r2SCAN+U shifted to the HSE06 gap run on rhombohedral YBi2NiO6 (No. 146) finished: calculated onset above band gap = 0.12 eV, onset of direct absorption at 10 per μm = 1.26 eV, direct absorption at 589 nm = 8.5 per μm, efficiency of an ideal solar cell 0.5 μm thick by direct absorption = 23.2 %
DFT (r2SCAN) run on orthorhombic NbPdP2 (No. 62) finished: field gradient Vzz (Nb) = 1.79 ×10²¹ V/m², field gradient's asymmetry (Nb) = 0.73, quadrupole coupling size (Nb) = 13.9 MHz, highest NQR line (Nb) = 2.21 MHz
PBE+U run on Sr2Ca2Cr3O10 (I4/mmm) finished: largest spin moment on one atom = 2.050 μB
DFT (r2SCAN) run on La2Cu4Zn3Ga (P-4m2) finished: field gradient Vzz (La) = 2.03 ×10²¹ V/m², field gradient's asymmetry (La) = 0.63, quadrupole coupling size (La) = 10.1 MHz, highest NQR line (La) = 2.08 MHz, field gradient Vzz (Ga) = -2.21 ×10²¹ V/m², field gradient's asymmetry (Ga) = 0.00
DFT (r2SCAN) run on triclinic Cu3ZnW4O16 (No. 1) finished: elastic constant (C45) = 4.5 GPa, elastic constant (C46) = 2.2 GPa, elastic constant (C56) = 1.3 GPa
r2SCAN with HSE06 band edges run on monoclinic Bi3InMo2O12 (No. 15), indium-site vacancy (V_In), in the growth that favours it most (remark: further charges may be stable) finished: formation energy with Fermi level at valence band top (charge +2) = 1.55 eV, formation energy with Fermi level at valence band top (charge +1) = 2.30 eV, formation energy with Fermi level at valence band top (charge 0) = 4.42 eV, formation energy with Fermi level at valence band top (charge -1) = 6.01 eV, formation energy with Fermi level at valence band top (charge -3) = 8.60 eV
DFT (r2SCAN) run on orthorhombic YCo3Si2 (No. 74) finished: states at the Fermi level per eV per atom of its element (Y 4d) = 0.18, states at the Fermi level per eV per atom of its element (Co 3d) = 0.35, states at the Fermi level per eV per atom of its element (Si 3p) = 0.11
r2SCAN+rVV10 run on tetragonal Bi2OS2 (No. 129) finished: bulk modulus = 72 GPa
DFT (r2SCAN) run on TbMgCo4 (F-43m), (100) surface finished: surface energy = 1.80 J/m²
MS2 run on tetragonal Li5PTe (No. 123) finished: volume = 16.9 Å³ per atom
r2SCAN+rVV10 run on La4BiTe3 (I4/mmm) finished: bulk modulus = 59 GPa
DFT (r2SCAN) run on tetragonal SmRuSi(0 0 1) surface (No. 129), Sm-terminated, with Si beneath finished: tensile surface stress averaged over directions = 0.9 N/m
hybrid DFT (HSE06) run on Ir4P4Te3S (R3) finished: density = 10.33 g/cm³, mean distance to the nearest neighbour = 2.378 Å, lattice constant a = 8.367 Å, lattice constant c = 10.40 Å, mean distance from Te to its 4 nearest neighbours = 2.556 Å, mean distance from S to its 4 nearest neighbours = 2.482 Å
r2SCAN+rVV10 with HSE06 band edges run on monoclinic Ba3In2P4 (No. 15), tin replacing indium (Sn_In) finished: unpaired electrons (charge +1) = 0.00, unpaired electrons (charge 0) = 1, unpaired electrons (charge -1) = 0.00, unpaired electrons (charge -2) = 1
r2SCAN+rVV10 run on rhombohedral NaNdTe2 (No. 166) finished: energy of formation = -1.58 eV per atom
DFT (r2SCAN) run on tetragonal SrTe3O8 (No. 84) finished: percent change of axes for 1 percent of volume (a) = 0.41, percent change of axes for 1 percent of volume (c) = 0.18
hybrid DFT (HSE06) run on InGa3N4 (Pmm2), at 4 GPa finished: calculated band gap = 2.17 eV [measured: In0.25Ga0.75N (alloy, wurtzite, P63mc): band gap 2.71 eV (film, spectroscopic ellipsometry)]
DFT (r2SCAN) run on cubic U4Re7Si6 (No. 229) finished: density = 14.48 g/cm³, energy above competing phases = -51 meV/atom, cohesive energy = 6.52 eV/atom, states at Fermi level = 0.51 per eV per atom
DFT-PBEsol run on B8 BaO(10-10) surface, 6.5 Å film finished: surface electron affinity = 0.86 eV [measured: BaO (Fm-3m): surface electron affinity 1.3 eV]
DFT (r2SCAN) run on Fe2AlB2 MAB phase, at 600 K finished: median free path (heat carriers) = 26 nm, median speed (heat carriers) = 4.2 km/s, median lifetime (heat carriers) = 6.2 ps
DFT (r2SCAN) run on monoclinic Cs4YF7 (No. 12) finished: energy of formation = -3.39 eV per atom
PET-MAD-S 1.6+D3(BJ) (machine-learned potential) run on tetragonal RbMg4Sb3 (No. 123), at 4 GPa finished: volume = 26.7 Å³ per atom
DFT (r2SCAN) run on orthorhombic La5ON4 (No. 71) finished: elastic constant (C44) = 67.5 GPa, elastic constant (C55) = 70.8 GPa, elastic constant (C66) = 68.9 GPa
DFT (r2SCAN) run on hexagonal Hf6PtBi2 (No. 189) finished: states at the Fermi level per eV per atom of its element (Hf 5d) = 0.65, states at the Fermi level per eV per atom of its element (Pt 5d) = 0.18, states at the Fermi level per eV per atom of its element (Bi 6s) = 0.006, states at the Fermi level per eV per atom of its element (Bi 6p) = 0.047
DFT-PBEsol run on monoclinic Ag4PdSn (No. 5) finished: density of states within about 0.4 eV of the Fermi level = 0.288 states/eV per atom, highest zone-centre vibration of the computed cell = 182.1 cm⁻¹
r2SCAN with HSE06 band edges run on tetragonal KAgO (No. 139), interstitial silver (Ag_i), in the growth that favours it most finished: formation energy with Fermi level at valence band top (charge +1) = 0.44 eV, formation energy with Fermi level at valence band top (charge 0) = 1.46 eV, formation energy with Fermi level at valence band top (charge -1) = 3.57 eV
HSE06 with spin–orbit coupling run on InN finished: undoped conductivity over relaxation time (a, 600 K) = 0.0091 ×10¹⁸ per Ω m s, undoped conductivity over relaxation time (a, 900 K) = 0.14 ×10¹⁸ per Ω m s, undoped conductivity over relaxation time (c, 600 K) = 0.0096 ×10¹⁸ per Ω m s, undoped conductivity over relaxation time (c, 900 K) = 0.15 ×10¹⁸ per Ω m s
r2SCAN+rVV10 run on tetragonal Li2BeSiTe4 (No. 82), at 300 K finished: lattice thermal conductivity (a) = 5.5 W/(m K), lattice thermal conductivity (b) = 5.5 W/(m K), lattice thermal conductivity (c) = 7.0 W/(m K)
DFT (r2SCAN) run on cubic CrTeS (No. 216), at 300 K (remark: metallic, and in good metals electrons carry most of the heat; the lattice part leaves out scattering by electrons, so may be too high) finished: lattice thermal conductivity = 1.5 W/(m K), isotopically pure lattice thermal conductivity = 1.5 W/(m K), lattice thermal conductivity in 100 nm grains = 1.2 W/(m K), lattice thermal diffusivity = 0.90 mm²/s, isochoric heat capacity = 1.69 MJ/(m³ K), heat capacity weighted anharmonic linewidth percent of frequency = 2.8
DFT (r2SCAN) run on tetragonal BaAg2Ga2 (No. 129) finished: absorption of a small sphere in water (400 to 700 nm) = 29 μm²/μm³, absorption of a small sphere in water (700 to 1350 nm) = 4.3 μm²/μm³
DFT-PBEsol run on orthorhombic MoW2Ge3Si3 (No. 38) finished: volume = 14.1 Å³ per atom
DFT (r2SCAN) run on tetragonal SrW2Si2C (No. 123) finished: energy of formation = -0.25 eV per atom